Simulation summary

When RbVCl6 (space group No. 12) is calculated with r2SCAN+rVV10, the volume per atom is 27.7 Å³ per atom.
We ran r2SCAN+rVV10 on C12H12N4S2 (space group No. 2) and found that its volume per atom is 10.1 Å³ per atom.
When Ba4GaTaO8 (space group Cmmm) is calculated with MACE-MPA-0 (machine-learned potential), the volume per atom is 16.3 Å³ per atom.
When BaVAs2O8 (space group No. 12) (ε_biax = +0.5% in the (001) plane) is calculated with CHGNet 0.3.0 (machine-learned potential), the volume per atom is 15.3 Å³ per atom. In experiments on unstrained BaVAs2O8 (P21/c), the volume is 13.99 Å³/atom (diffraction).